{"compound": "Rh₂Co(101̄0) surface", "space_group": "P3̄m1", "system": "4.6-Å-thick slab", "method": "HSE06 hybrid DFT", "magnetization M [μB per atom]": 1.59}
{"compound": "Sc₇TiN₈", "space_group": "Fm3̄m", "method": "r2SCAN meta-GGA", "magnetization M [μB per atom]": 0.00}
{"compound": "MnNi₅Ga₄", "space_group": "P4/mmm", "method": "LAK", "magnetization M [μB per atom]": 0.52}
{"compound": "MnCo3", "space_group": "P4/mmm", "method": "r2SCAN meta-GGA", "magnetization M [μB per atom]": 2.26, "experimental value": "Co0.75Mn0.25 (alloy, Fm-3m): saturation moment per atom 0.5 μB (magnetisation)"}
{"compound": "Sr₇Sn₃O₂", "space_group": "Cmmm", "method": "r2SCAN meta-GGA", "magnetization M [μB per atom]": 0.00}
{"compound": "BaGeO3", "space_group": "P212121", "method": "r2SCAN meta-GGA", "magnetization M [μB per atom]": 0.00}
{"compound": "TaMn₂Ga", "space_group": "P4/mmm", "system": "biaxial ε∥ = +2.4%, (001) plane", "method": "rMS-RPBEl", "magnetization M [μB per atom]": 0.49}
{"compound": "Na₂NpCl₆", "space_group": "P4₂/mnm", "method": "r2SCAN+rVV10", "magnetization M [μB per atom]": 0.33}
{"compound": "Fe₃Co₂Ni₇", "space_group": "C2", "method": "r2SCAN meta-GGA", "magnetization M [μB per atom]": 1.45}
{"compound": "Ga₂Te₃ (gallium(III) telluride)", "space_group": "Cc", "method": "r2SCAN+rVV10", "magnetization M [μB per atom]": 0.00}
{"compound": "TiCo₃B", "space_group": "P4/mbm", "method": "r2SCAN meta-GGA", "magnetization M [μB per atom]": 0.66}
{"compound": "FeSiO₃ (ferrous metasilicate)", "space_group": "Pbca", "method": "r2SCAN0", "remark": "in its own antiferromagnetic order", "magnetization M [μB per atom]": 0.00}